Ionization energy
- lithium: 5.39 eV
- copper: 7.73 eV
- nitrogen: 14.53 eV
- ytterbium: 6.25 eV
- oxygen: 13.62 eV
- sodium: 5.14 eV
- manganese: 7.43 eV
- bromine: 11.81 eV
- Cm: 5.99 eV
- phosphorus: 10.49 eV